According to PBEsol+DMFT, Rh₃Sn in Pm3̄m, cubic has an electronic specific-heat coefficient γ of 10.056 mJ/(mol K²).
At the r²SCAN level, CoSb3 shows a relative volume of formation of -11.9 %, a formation enthalpy ΔHf of -57.6 kJ/mol, an energy above the convex hull of competing phases of -28.8 kJ/mol, a modulus of elasticity in tension of 160 GPa, a B of 92 GPa and a shear modulus of elasticity of 66 GPa.
According to r²SCAN, Mg₆PtAu₅ in Immm, orthorhombic has an energy above the convex hull of 7 meV per atom, a cohesive energy of 3.41 eV atom⁻¹, a Fermi-level density of states of 0.28 per eV per atom, a bare Sommerfeld coefficient of 8.0 mJ/(mol K²), a density of 10.7 g cm⁻³ and a heat of formation with spin-orbit effects included of -0.650 eV atom⁻¹.
At the r²SCAN level, VMnPtGa in F-43m shows an energy above the convex hull of 0.0 meV per atom, a cohesive energy of 4.70 eV atom⁻¹, a Fermi-level density of states of 0.33 per eV per atom, a bare Sommerfeld coefficient of 3.12 mJ/(mol K²), a density of 10.71 g cm⁻³ and a heat of formation with spin-orbit effects included of -0.587 eV atom⁻¹.
At the r2SCAN+U level, Sr₂MnAsO₆ in I4/m, tetragonal shows a 50 K vibrational entropy of 10 J/(mol K), a 100 K vibrational entropy of 48 J/(mol K), a 200 K vibrational entropy of 133 J/(mol K), a 298 K vibrational entropy of 205 J/(mol K), a 600 K vibrational entropy of 358 J/(mol K) and a 1000 K vibrational entropy of 480 J/(mol K).
At the r2SCAN+rVV10 level, Ba2PtAs2 in C2/m shows an energy above the convex hull of 39 meV per atom, a cohesive energy of 4.51 eV atom⁻¹, a Fermi-level density of states of 0.40 per eV per atom, a bare Sommerfeld coefficient of 4.70 mJ/(mol K²), a density of 7.21 g cm⁻³ and a heat of formation with spin-orbit effects included of -1.160 eV atom⁻¹.
At the r²SCAN level, Ca3RuGa3 in C2/m shows an energy above the convex hull of 21 meV per atom, a cohesive energy of 3.47 eV atom⁻¹, a Fermi-level density of states of 0.57 per eV per atom, a bare Sommerfeld coefficient of 9.38 mJ/(mol K²) and a density of 4.34 g cm⁻³.
According to r²SCAN, Ba₂ZnSn₇ in P4̄m2, tetragonal has an energy above the convex hull of 112 meV per atom, a cohesive energy of 3.16 eV atom⁻¹, a Fermi-level density of states of 0.39 per eV per atom, a bare Sommerfeld coefficient of 9.2 mJ/(mol K²), a density of 6.21 g cm⁻³ and a heat of formation with spin-orbit effects included of -0.319 eV atom⁻¹.
According to PBEsol+DMFT, Ni₃In in P6₃/mmc, hexagonal has an electronic specific-heat coefficient γ of 24.480 mJ/(mol K²). In experiments on it, the Sommerfeld coefficient is 51.6 mJ/(mol K²) (with the phonons' share taken from Ni₃Sn, at a low temperature, from the heat capacity, on a sintered polycrystal).
According to r2SCAN+rVV10, amorphous Si₁₇.₈B₁₃.₉Ge₃.₉O₆₄.₃ (remark: a learned potential made the glass; the cells have voids) has a phonon entropy Sph (T = 300 K) of 1.73 k_B per atom and a zero-point energy (ZPE) of 111 meV per atom.
At the r²SCAN level, Y3Rh9Si2Sb3 in P-62m shows an energy above the convex hull of 8 meV per atom, a cohesive energy of 5.50 eV atom⁻¹, a Fermi-level density of states of 0.43 per eV per atom, a bare Sommerfeld coefficient of 17.3 mJ/(mol K²), a density of 9.28 g cm⁻³ and a heat of formation with spin-orbit effects included of -0.888 eV atom⁻¹.
At the r2SCAN+rVV10 level, NH₄(HF)₃F in R3c, rhombohedral shows a 50 K vibrational entropy of 26 J/(mol K), a 100 K vibrational entropy of 68 J/(mol K), a 200 K vibrational entropy of 138 J/(mol K), a 298 K vibrational entropy of 192 J/(mol K), a 600 K vibrational entropy of 310 J/(mol K) and a 1000 K vibrational entropy of 419 J/(mol K).
At the PBEsol+DMFT level, CoNiAgCu in Pmm2, orthorhombic (+1% [001] uniaxial strain) shows an electronic specific-heat coefficient γ of 100.40 mJ/(mol K²).
According to r²SCAN, TiNiRhGe in I4̄m2, tetragonal has an energy above the convex hull of 82 meV per atom, a cohesive energy of 5.30 eV atom⁻¹, a Fermi-level density of states of 0.15 per eV per atom, a bare Sommerfeld coefficient of 1.40 mJ/(mol K²) and a density of 8.74 g cm⁻³.
At the PBEsol+DMFT level, VMo2 in P-3m1 shows an electronic specific-heat coefficient γ of 4.440 mJ/(mol K²).
According to r²SCAN, TiNbMnFe in F4̄3m, cubic has a cohesive energy of 4.83 eV atom⁻¹, a Fermi-level density of states of 0.26 per eV per atom, a bare Sommerfeld coefficient of 2.44 mJ/(mol K²) and a density of 7.75 g cm⁻³.
According to r²SCAN, Ba₂NpVS₆ in C2/m, monoclinic has an energy above the convex hull of 76 meV per atom, a cohesive energy of 4.93 eV atom⁻¹, a Fermi-level density of states of 0.18 per eV per atom, a bare Sommerfeld coefficient of 4.3 mJ/(mol K²), a density of 5.15 g cm⁻³ and a heat of formation with spin-orbit effects included of -1.858 eV atom⁻¹.
At the r²SCAN level, Nb₃Ru₄Al in P4/mmm, tetragonal shows an energy above the convex hull of 87 meV per atom, a cohesive energy of 6.45 eV atom⁻¹, a Fermi-level density of states of 0.51 per eV per atom, a bare Sommerfeld coefficient of 9.60 mJ/(mol K²) and a density of 9.67 g cm⁻³.
At the r2SCAN+DMFT at 600 K with a fixed double counting level, TiNiP in Pnma, orthorhombic shows a relative DMFT spectral weight of the magnetic ions at the poorer gap edge (taken as 0 for no gap or a gap set by a wide band) of 0.00 % and an electronic heat capacity coefficient by DMFT of 4.83 mJ/(mol K²).
According to r2SCAN+rVV10, Hg₂GeO₄ in Fddd, orthorhombic has a constant-volume heat capacity at 50 K of 45.5 J/(mol K), a constant-volume heat capacity at 100 K of 79.8 J/(mol K), a constant-volume heat capacity at 200 K of 118.3 J/(mol K), a constant-volume heat capacity at 298 K of 138.6 J/(mol K), a constant-volume heat capacity at 600 K of 163.1 J/(mol K) and a constant-volume heat capacity at 1000 K of 170.1 J/(mol K).
According to r2SCAN, harmonic, KHf₂N₃ in I4/mmm, tetragonal has an upper edge divided by lower edge of the lowest-frequency gap in the r2SCAN phonon spectrum (set to 1 without a gap) of 1.09, a vibrational zero-point energy at the r²SCAN level of 61.1 meV per atom and a phonon entropy at 298 K calculated with r2SCAN of 134.4 J/(mol K).
At the PBEsol+DMFT level, WCrN in P4/nmm, tetragonal shows an electronic specific-heat coefficient γ of 4.407 mJ/(mol K²).
At the r²SCAN level, Heusler LuNi2Sn in Fm-3m shows an energy above the convex hull of 40 meV per atom, a cohesive energy of 4.70 eV atom⁻¹, a Fermi-level density of states of 0.59 per eV per atom, a bare Sommerfeld coefficient of 5.56 mJ/(mol K²), a density of 10.7 g cm⁻³ and a heat of formation with spin-orbit effects included of -0.482 eV atom⁻¹.
At the PBEsol+DMFT level, NbMoRuCo in F-43m (+2.4% uniaxial strain along [111]) shows an electronic specific-heat coefficient γ of 14.412 mJ/(mol K²).
At the PBEsol+DMFT level, TaCo in Pm3̄m, cubic ((001) in-plane biaxial strain of -3%) (remark: not the ground state) shows an electronic specific-heat coefficient γ of 12.116 mJ/(mol K²).
At the r2SCAN+U level, MgMn₂F₆ in P4₂/mnm, tetragonal shows a 50 K vibrational entropy of 12.6 J/(mol K), a 100 K vibrational entropy of 53.1 J/(mol K), a 200 K vibrational entropy of 142.2 J/(mol K), a 298 K vibrational entropy of 213.3 J/(mol K), a 600 K vibrational entropy of 357.3 J/(mol K) and a 1000 K vibrational entropy of 468.9 J/(mol K).
According to r²SCAN, Ca₂Cu₄SbAs₃ in P4̄m2, tetragonal has an energy above the convex hull of 48 meV per atom, a cohesive energy of 3.62 eV atom⁻¹, a Fermi-level density of states of 0.23 per eV per atom, a bare Sommerfeld coefficient of 5.5 mJ/(mol K²), a density of 6.09 g cm⁻³ and a heat of formation with spin-orbit effects included of -0.529 eV atom⁻¹.
According to r²SCAN, pyrite-type AuSb₂ has an energy above the convex hull of 0.0 meV per atom, a cohesive energy of 2.90 eV atom⁻¹, a Fermi-level density of states of 0.42 per eV per atom, a bare Sommerfeld coefficient of 3.00 mJ/(mol K²), a density of 9.58 g cm⁻³ and a heat of formation with spin-orbit effects included of -0.072 eV atom⁻¹. Measurements on it find a density of 9.98 g/cm³ (aurostibite, synthetic) and a formation enthalpy of -16.2 kJ/mol (298 K, solution calorimetry in liquid Sb).
At the PBEsol+DMFT level, Mn₂S₃ in R3̄c, rhombohedral (ε_biax = -1.5% in the (0001) plane, all other strains zero) shows an electronic specific-heat coefficient γ of 69.50 mJ/(mol K²).
According to r²SCAN, CaMg3In4 in P4/mmm has an energy above the convex hull of 53 meV per atom, a cohesive energy of 2.35 eV atom⁻¹, a Fermi-level density of states of 0.35 per eV per atom, a bare Sommerfeld coefficient of 6.56 mJ/(mol K²) and a density of 4.96 g cm⁻³.
At the r²SCAN level, Rh₈Pt₃ in C2/m, monoclinic shows an energy above the convex hull of 0.0 meV per atom, a cohesive energy of 5.53 eV atom⁻¹, a Fermi-level density of states of 1.37 per eV per atom, a bare Sommerfeld coefficient of 35.5 mJ/(mol K²), a density of 15.04 g cm⁻³ and a heat of formation with spin-orbit effects included of -0.030 eV atom⁻¹.
According to r²SCAN, SrCo₃Si₂ in P6/mmm, hexagonal has an energy above the convex hull of 119 meV per atom, a cohesive energy of 4.48 eV atom⁻¹, a Fermi-level density of states of 0.45 per eV per atom, a bare Sommerfeld coefficient of 6.30 mJ/(mol K²) and a density of 6.21 g cm⁻³.